Calculated properties

compound  space group  functional  volume [Å³ per atom]  observed
α-NbO2  I41/a  r2SCAN meta-GGA  11.8  volume = 11.72 Å³/atom (diffraction)